DFT results

Crystal & Symmetry & System & Functional & Remark & Result & measured \\
\hline
tetragonal MgNiCo$_2$N & P4/mmm & - & r²SCAN & - & crystallographic density D$_x$ 6.573 g/cm^3; average nearest-neighbor distance ⟨d$_{NN}$⟩ 2.049 Å; a 3.781 Å; unit cell dimension c 3.797 Å; mean distance d$_{avg}$ of the 12 nearest atoms from the Mg site 2.677 Å & - \\
tetragonal MoNb$_2$Ti & P4/mmm & - & r²SCAN & - & CIELAB lightness 80; color coordinate a* 1; b* coordinate in CIELAB colour space -1; CIELAB chroma 2 & - \\
rhombohedral aluminium carbide & - & Al$_{\mathrm{i}}$ defect, under the most favorable growth conditions for the defect & r2SCAN with HSE06 band edges & further charges may be stable & ΔE$_f$(q = +3) with the Fermi energy at the VBM -0.02 eV; ΔE$_f$(q = +2) with the Fermi energy at the VBM 0.99 eV; ΔE$_f$(q = +1) with the Fermi energy at the VBM 2.56 eV; ΔE$_f$(q = 0) with the Fermi energy at the VBM 4.70 eV & - \\
ZrTiO4 & P21/c & - & r²SCAN & - & average electron effective mass 1.20 m₀ & - \\
orthorhombic IrCa$_2$Si & Amm2 & - & r²SCAN & - & CIELAB lightness 78; color coordinate a* 3; b* coordinate in CIELAB colour space 3; CIELAB chroma 4 & - \\
rhombohedral TiMn$_2$CdO$_6$ & R3 & - & r2SCAN+U & - & Bader volume averaged over Cd sites 13.8 Å3; Bader volume averaged over Mn sites 8.2 Å3; Bader volume averaged over Ti sites 7.0 Å3; Bader volume averaged over O sites 12.1 Å3 & - \\
orthorhombic RhSrBaH$_5$ & Imm2 & -1.2% uniaxial strain parallel to [100] & MS2 & - & computed lowest direct band-gap energy E$_{dir}$ 0.835 eV & - \\
LaCrO3 (lanthanum orthochromite) & Imma, #74 & - & HSE & - & computed band gap 4.26 eV & LaCrO3 (orthorhombic, Pnma): optical gap 3.4 eV (optical measurement) \\
rhombohedral CoMg$_3$O$_6$ & R$\bar{3}$ & - & PET-OMat-S (machine-learned potential) & - & volume 10.5 Å3/atom & - \\
triclinic C$_8$H$_{14}$Cl$_4$CuN$_4$S$_2$ & P$\bar{1}$ & - & HSE & - & computed band gap 1.95 eV & - \\
orthorhombic AsTeCl(1 0 0) & Pnma & - & r2SCAN+rVV10 & - & surface energy per unit area 0.28 J m⁻² & - \\
tetragonal InPd$_7$Te$_2$ & I4/mmm & - & r²SCAN & - & PDOS(E$_F$) of palladium 4d orbitals per eV per atom of Pd 0.39; PDOS(E$_F$) of indium 5s orbitals per eV per atom of In 0.033; PDOS(E$_F$) of indium 5p orbitals per eV per atom of In 0.10; PDOS(E$_F$) of tellurium 5s orbitals per eV per atom of Te 0.028; PDOS(E$_F$) of tellurium 5p orbitals per eV per atom of Te 0.69 & - \\
tetragonal Ni$_2$ZrSi$_2$ & P4/nmm & - & r²SCAN & - & interband ε$_2$ at 3 eV 16; interband ε$_2$ at 5 eV 9.3 & - \\
hexagonal CsHF$_2$ (cesium hydrogen difluoride) & P6$_3$/mmc & - & r²SCAN & - & formation energy from the elements -2.39 eV/atom & CsHF2 (I4/mcm): formation enthalpy -923.9 kJ/mol (298.15 K, evaluated thermochemical table) \\
trigonal WPtSrO$_6$ & P312 & - & r²SCAN & - & centroid of the Sr-projected phonon DOS 125 1/cm; centroid of the Pt-projected phonon DOS 186 1/cm; centroid of the W-projected phonon DOS 172 1/cm; centroid of the O-projected phonon DOS 460 1/cm & - \\
zinc-blende gallium(III) arsenide & F$\bar{4}$3m & Ga$_{\mathrm{As}}$-Zn$_{\mathrm{Ga}}$ complex & HSE & another spin is within 0.1 eV & net spin moment at charge +1 2 μB & - \\
SrSn2Bi & P4/mmm & 119Sn Mössbauer spectrum & r2SCAN+rVV10 & - & δ$_{IS}$ (Sn, rel. to CaSnO$_3$ or SnO$_2$) 2.69 mm/s; nuclear quadrupole splitting of Sn -1.12 mm/s; V$_{zz}$ at the Sn nucleus 13.1 ×10²¹ V/m²; Sn quadrupolar asymmetry parameter η$_Q$ 0.43 & - \\
Li2Fe3SnO8 & Cc & - & r2SCAN+U & - & root-mean-square displacement of lithium atoms along a at 298 K 0.107 Å; rms displacement of Li along the b axis at 298 K 0.102 Å; u$_{rms}$,∥c(Li, 298 K) 0.099 Å; root-mean-square displacement of iron atoms along a at 298 K 0.068 Å; rms displacement of Fe along the b axis at 298 K 0.067 Å; u$_{rms}$,∥c(Fe, 298 K) 0.072 Å & - \\
monoclinic Ga$_2$Sr$_3$As$_4$ & C2/c & - & r²SCAN & - & shear modulus G 28 GPa; E-modulus 70 GPa & - \\
Na3AsF6 & P21/c & - & r²SCAN & - & energy above hull (E$_{hull}$) 69 meV/atom; cohesive energy 3.76 eV/atom; crystallographic density D$_x$ 3.26 g/cm^3 & - \\
orthorhombic PtZr$_3$N & Cmcm & - & r²SCAN & - & electronic DOS at the Fermi energy 0.48 per eV per atom & - \\
sulvanite Cu3NbSe4 & P-43m & - & r²SCAN & - & mean Cu on-site force constant 76 N/m; mean Nb on-site force constant 351 N/m; mean Se on-site force constant 146 N/m & - \\
γ-CuTi & - & - & r²SCAN & - & rms atomic displacement of titanium per Cartesian direction at 298 K 0.070 Å; rms atomic displacement of copper per Cartesian direction at 298 K 0.086 Å & - \\
trigonal RuMo$_2$NbN$_4$ & P3m1 & - & PET-MAD-S 1.6 (machine-learned potential) & without LO-TO splitting & highest phonon wavenumber at q = 0 (without LO–TO splitting) 603 1/cm & - \\